Ir0.912Pt8.088 (Fm-3m, 293 K) was studied experimentally, and its linear thermal expansion coefficient equals 8.69 10⁻⁶/K.